DFT results

r2SCAN predicts that Si: the Si(001) surface with 2 Ge, 1 Sb and 1 Si added, structure 86f10c has an energy difference ΔE with respect to the starting configuration of -2.00 eV.

PBEsol predicts that HfNiGe [F-43m, No. 216] has a hole conductivity effective mass (directional harmonic mean) of 0.532 mₑ, a shear modulus (VRH average) of 91.00 GPa, a Hill-averaged Young's modulus of 229.3 GPa, a second-order elastic constant C11 of 275.2 GPa and a second-order elastic constant C12 of 101.6 GPa.

HSE06@PBE predicts that In2AlP2As [I-4m2] has a theoretical Eg (direct) of 1.614 eV.

r2SCAN+rVV10 predicts that RuOsGe2Si [Pbcn, No. 60] has a magnetization M of 0.00 μ_B/atom.

HSE06@PBE gives the (100) surface of rutile SnO2 [P42/mnm] (9.7 Å film) a theoretical Eg (direct) of 2.921 eV. Experiment gives SnO2 (P42/mnm) a band gap of 3.6 eV (n-type).

PET-MAD-S 1.6+D3(BJ) (machine-learned potential) predicts that a nanosheet of ordered InSe0.5S0.5 [P3m1, No. 156] (1 monolayer) has a cleavage energy of 0.30 J/m^2.

PBEsol predicts that L12 LuAl3 [Pm-3m] has an atomic volume of 17.9 Å³/atom.

a study of an altermagnet's splitting in HSE06 (with r2SCAN+U's k-mesh correction) gives Mn2O(PO4) [C2/c, No. 15] (remark: from a coarse k-mesh) an average altermagnetic splitting ⟨ΔE⟩ from HSE06 of 0.068 eV.

PBEsol predicts that CdPbF4 [P4/mmm, No. 123] has a compression modulus of 92 GPa.

PBE0 gives ordered Ga0.5In0.5N [I-42d, No. 122] a theoretical Eg (direct) of 2.207 eV. In the lab, Ga0.5In0.5N (alloy, wurtzite, P63mc) shows a band gap of 1.75 eV (film, 295 K, optical absorption).

PET-OMAD-S (machine-learned potential) predicts that ordered Hg0.5Zn0.5Se0.5Te0.5 [R3m, No. 160] has a lowest Γ-point phonon frequency excluding acoustic modes (imaginary reported as negative) of 26.56 cm-1.

r2SCANh gives beta-MnS an atomic volume of 21.8 Å³/atom. When it is measured, the volume is 21.95 Å³/atom (diffraction).

r2SCAN+rVV10 predicts that BaFeO2(OH) [Ima2, No. 46] has a density of 5.83 g/cm³, an energy relative to competing phases of 86 meV/atom and a cohesive energy per atom of 5.03 eV/atom.

r2SCAN predicts that full-Heusler Ru2VGa has an atomic volume of 13.3 Å³/atom.

r2SCAN predicts that ZrNiAl-type LaPtSn has a density of 10.48 g/cm³, a cohesive energy per atom of 5.45 eV/atom and a density of states at the Fermi energy of 0.27 per eV per atom.

r2SCAN gives BePtSe2 [P42/mmc, No. 131] a formation energy from the elements of -0.62 eV/atom.